[DFT (r2SCAN)] AlBiO3 (space group P212121): calculated band gap = 4.0 eV
[DFT (r2SCAN)] IrTl2Cs2O4 (space group C2/m): mean spins with what they induce (Ir) = 2.91 μB
[DFT (r2SCAN)] TlNaO2 (space group R-3m): shear modulus = 43.7 GPa, Young's modulus = 113 GPa, Poisson ratio = 0.29, density = 8.02 g/cm³, hydrostatic bulk modulus = 85.7 GPa, universal anisotropy index = 0.44
[DFT (r2SCAN)] ZnCu3Sr (space group Imma): field gradient Vzz (Sr) = -2.65 ×10²¹ V/m², field gradient's asymmetry (Sr) = 0.13, quadrupole coupling size (Sr) = 19.6 MHz, highest NQR line (Sr) = 3.26 MHz, field gradient Vzz (Zn) = -7.42 ×10²¹ V/m², field gradient's asymmetry (Zn) = 0.09
[DFT (r2SCAN)] NbTa2B4 (space group Immm) (remark: metallic, and in good metals electrons carry most of the heat): electronic thermal conductivity by Wiedemann Franz at 300 K = 78 W/(m K), bulk over shear modulus = 1.35, longitudinal sound speed = 7.25 km/s, transverse sound speed = 4.43 km/s, mean sound speed = 4.89 km/s, Debye temperature = 668 K, minimum lattice thermal conductivity = 1.9 W/(m K)
[r2SCAN+rVV10, against HSE06's band edges] Zn2MgTe3 (space group Cc), Zn_i center: defect's donor level, below the conduction-band bottom = 1.37 eV, defect's deepest level, from the nearer band edge = 1.22 eV
[DFT (r2SCAN)] PtPd2Mg4 (space group R-3m): volume = 18 Å³/atom
[r2SCAN+rVV10] HfSnSe4 (space group P2/m): wavelength (dip in reflectance) = 460 nm, reflectance (dip in reflectance) = 27 %
[TPSS] K2CaI4 (space group I4/mmm): formation energy = -1.6 eV/atom
[DFT (r2SCAN)] SrRbCsF4 (space group I4mm): electron effective mass = 0.52 m_e
[DFT (r2SCAN)] In2Ag2GeS6 (space group Cc), at a temperature of 300 K: lattice thermal conductivity = 0.64 W/(m K), isotopically pure lattice thermal conductivity = 0.64 W/(m K), lattice thermal conductivity in 100 nm grains = 0.46 W/(m K), lattice thermal diffusivity = 0.40 mm²/s, isochoric heat capacity = 1.61 MJ/(m³ K), heat capacity weighted anharmonic linewidth percent of frequency = 5.3
[DFT (r2SCAN)] ZnPt2V (space group P4/mmm): quadrupole coupling size (Zn) = 2.25 MHz, highest NQR line (Zn) = 0.641 MHz
[DFT (r2SCAN)] PdTi2C (space group R3m): reflectance (450 nm) = 42 %, reflectance (550 nm) = 42 %, reflectance (633 nm) = 49 %, reflectance (650 nm) = 49 %
[DFT (r2SCAN)] AmO2 (space group Fm-3m): volume = 13 Å³/atom [experiment: volume = 12.95 Å³/atom (diffraction)]
[DFT (r2SCAN)] IrPdLa2O6 (space group Ima2): largest atomic moment = 0.49 μB, magnetisation = 0.08 T, size of the spin polarisation at Fermi level = 99 %, lead of parallel spins over the best other order = 8 meV per magnetic atom
[hybrid DFT (HSE06)] TlTbSe2 (space group R-3m) (remark: 4f levels left out): calculated least direct gap = 2.52 eV, calculated band gap with spin-orbit coupling = 1.68 eV, calculated least direct gap with spin-orbit coupling = 2.35 eV
[DFT (r2SCAN)] TiBaN2 (space group P4/nmm): electron mass (in the ab plane) = 0.22 m_e
[PET-OMAD-S (machine-learned potential)] ordered SnMgSe0.5Te1.5 (space group R-3m): volume = 27 Å³/atom
[DFT (r2SCAN)] Cu2Ni4La3 (space group C2/m): electrons per atom (filled shells, Cu 3d) = 9.7, band centre from the Fermi level (filled shells, Cu 3d) = -3.13 eV
[DFT (r2SCAN)] Ga3FeSc (space group Pm-3m): formation energy = -0.4 eV/atom
[DFT (r2SCAN)] Sc4Co3Ir (space group Pmmm): elastic constant (C11) = 228 GPa, elastic constant (C12) = 65.8 GPa, elastic constant (C13) = 60.9 GPa, elastic constant (C22) = 208 GPa, elastic constant (C23) = 76.1 GPa, elastic constant (C33) = 200 GPa
[HSE06+D3] Pb15ZnO16 (space group Cm): calculated band gap = 3.0 eV
[r2SCAN+U] TiCr2La2RaO9 (space group Cmmm): electron mass (along c) = 1.2 m_e
[DFT (r2SCAN)] Ca2Sc3S6 (space group C2/m): shear modulus = 45.9 GPa, Young's modulus = 112 GPa, Poisson ratio = 0.22, density = 2.87 g/cm³, hydrostatic bulk modulus = 67.0 GPa, universal anisotropy index = 0.36